half-Heusler titanium nickel tin by DFT-HSE06 -> Debye temperature (Θ_D) 417 K; vs expt.: Debye temperature = 417 K (calorimetric, low-temperature specific heat)
6H-perovskite Ba3LaRu2O9(0001) slab, terminated by a half-occupied layer of La, with 3 O beneath by DFT-r2SCAN -> La surface-atom displacement along the outward normal, referenced to the slab center -0.16 Å
K2Sn3Cl8 (No. 12) by r²SCAN+rVV10 -> conduction-band density-of-states effective mass 1.0 mₑ, effective density of states in the conduction band at 300 K 2.6e+19 cm⁻³, gap to the next-higher conduction band 0.35 eV, hole effective mass m_h* 6.3 mₑ, m_h* (DOS) 11 mₑ, effective density of states for holes at T = 300 K 8.8e+20 cm⁻³
ZrCl2 (zirconium dichloride) (No. 2) by r²SCAN+rVV10 -> convex hull distance ΔE_hull 77 meV atom⁻¹, atomisation energy per atom 4.83 eV per atom, mass density 3.80 g/cm^3
Hf2TaSSe5 (P3m1), neutral Se vacancy (site 5 of 5), 36-atom cell by vdW-DF2 -> N(E) within ~0.4 eV of E_F 0.399 states/eV per atom
TiAu4 (I4/m) by DFT-HSE06 (remark: without LO-TO splitting) -> ω_max(Γ) 211 1/cm
V2Se (No. 129) by r²SCAN+rVV10 -> fractional change in magnetic moment per fractional change in volume 2.96, bulk modulus (K) 60.3 GPa
Zn4Ga5Al2 (No. 12) by DFT-r2SCAN -> real part of the dielectric constant at a wavelength of 633 nm -39, imaginary relative permittivity (2nk) at 633 nm 34
HfMoO4(100) slab (No. 65), 13.4-Å-thick slab by HSE12 -> magnetic moment per atom 0.33 Bohr magnetons per atom
La6Ga2Bi (No. 71) by DFT-r2SCAN -> La 5d partial density of states at the Fermi level per eV per La atom 0.86, La 4f partial density of states at the Fermi level per eV per La atom 0.075, Ga 4s partial density of states at the Fermi level per eV per Ga atom 0.014, Ga 4p partial density of states at the Fermi level per eV per Ga atom 0.31, Bi 6s partial density of states at the Fermi level per eV per Bi atom 0.009, Bi 6p partial density of states at the Fermi level per eV per Bi atom 0.083
Ag3Mg2USe6 (No. 12) by DFT-r2SCAN -> ΔE_f -0.92 eV per atom
FeCoAl2(112) slab (No. 123) by DFT-r2SCAN -> workfunction 4.28 eV
CdBeS2 (No. 122) by DFT-r2SCAN -> Fröhlich polaron constant α of conduction electrons 0.729, polaron binding energy E_pol (electron) 32 meV, m*_pol (electron) 0.32 mₑ, Fröhlich electron-phonon coupling parameter for holes 1.14, polaron binding energy E_p (holes) 51 meV
melt-quenched amorphous BaO–Bi2O3–SiO2 (28.7 mol% BaO, 27.9 mol% Bi2O3, 43.3 mol% SiO2) by r²SCAN+rVV10 (remark: a learned potential made the glass) -> harmonic specific heat at 100 K 0.161 J g⁻¹ K⁻¹, harmonic specific heat at 150 K 0.214 J g⁻¹ K⁻¹, harmonic specific heat at 200 K 0.254 J g⁻¹ K⁻¹, harmonic specific heat at 250 K 0.284 J g⁻¹ K⁻¹, harmonic specific heat at 300 K 0.307 J g⁻¹ K⁻¹, harmonic specific heat at 400 K 0.339 J g⁻¹ K⁻¹
Ba2Au3Ga4Al (P-4m2) by DFT-r2SCAN -> worst-axis ρ_0λ 36.1 ×10⁻¹⁶ Ω m²
Bi2W2O9 (No. 60) by DFT-r2SCAN -> √⟨u_a²⟩ of Bi at 298 K 0.084 Å, rms vibrational amplitude of Bi in the b direction at 298 K 0.081 Å, rms vibrational amplitude of bismuth in the c direction at 298 K 0.086 Å, √⟨u_a²⟩ of W at 298 K 0.059 Å, rms vibrational amplitude of W in the b direction at 298 K 0.060 Å, rms vibrational amplitude of tungsten in the c direction at 298 K 0.059 Å
melt-quenched amorphous Al0.37In0.36Zn0.27O1.36 by r²SCAN with HSE06's shift (remark: a learned potential made the glass) -> n (λ = 633 nm) 1.909
K2IrF6 (potassium hexafluoroiridate(IV)) (No. 164) by DFT-r2SCAN -> mean-field transition temperature T_MF 5.7 K, Curie–Weiss temperature -5.9 K
TlNpS2Cl (P21/m) by r²SCAN+rVV10 -> ΔE_f -1.54 eV per atom
MgCdHg2Se4 (No. 160), ordered R3m structure with 40% unlike-atom pairs by DFT-r2SCAN -> energy difference ΔE with respect to the R3m arrangement having 20% dissimilar-atom pairs 0.821 meV atom⁻¹
Be2C (beryllium carbide) (No. 225), at T = 300 K by DFT-r2SCAN -> 100 × F_cubic/F_harmonic at classical thermal displacements 13, 100 × τ_4ph⁻¹/τ_total⁻¹ for heat-carrying modes 8, percent of lattice heat conduction due to interband phonon tunneling 1
Ga4P2AsSb (No. 156), uniaxially strained by -2% along [1-100] by PET-OMat-S (machine-learned potential) -> lowest optical phonon frequency at Γ (imaginary shown as negative) 37.89 1/cm
Rb2ZrBi2 (No. 72) by r²SCAN+rVV10 -> Zr quadrupolar coupling constant C_Q (absolute value) 27.8 MHz, highest NQR transition frequency for Zr 8.35 MHz, principal EFG component V_zz at the Bi site 36.8 ×10²¹ V/m², EFG asymmetry parameter η at the Bi site 0.17, Bi quadrupolar coupling constant C_Q (absolute value) 376 MHz, highest NQR transition frequency for Bi 62.5 MHz
Sn5Ge2Si3 (No. 44), -2.4% equibiaxial strain in (100), other strain components zero by DFT-PBEsol -> N(E) within ~0.2 eV of E_F 0.125 states/eV per atom, E(ε) − E(0) 13.12 meV atom⁻¹, average in-plane normal stress (+ tensile, − compressive) -3.360 GPa
Pt2PdSe6 (No. 162), 2D slab, 2-layer by DFT (LDA) -> E_vac − E_CBM 4.90 eV
Ba2Au3In4Bi (No. 115) by DFT-r2SCAN -> NN Au–In separation 2.73 Å, NN In–Bi separation 2.97 Å, NN Ba–In separation 3.68 Å
CoTi2O5 (cobalt dititanate) (No. 36) by r²SCAN+U -> compression modulus 183 GPa
Pb4CdTe2Se3 (No. 8) by mBJ -> average electron effective mass 0.27 mₑ
ZnAl (R-3m) by r²SCAN with the coupling to phonons -> electronic heat capacity coefficient calculated with r2SCAN, after any correction for spin-orbit interaction 1.97 mJ/(mol K²)
NaRh2GeAs (No. 107) by DFT-r2SCAN -> ΔE_f -0.60 eV per atom
DyNiSb (F-43m), electrons by DFT-HSE06 -> thermoelectric power at 600 K and a carrier density of 1e+18 cm⁻³ -99 μV K⁻¹, thermoelectric power at 600 K and a carrier density of 1e+19 cm⁻³ -432 μV K⁻¹, thermoelectric power at 600 K and a carrier density of 1e+20 cm⁻³ -264 μV K⁻¹, thermoelectric power at 600 K and a carrier density of 1e+21 cm⁻³ -91 μV K⁻¹
Hf2WAl3 (No. 166), uniaxially strained by +3% along [0001] by DFT-r2SCAN -> lowest optical phonon frequency at Γ (imaginary shown as negative) 106.1 1/cm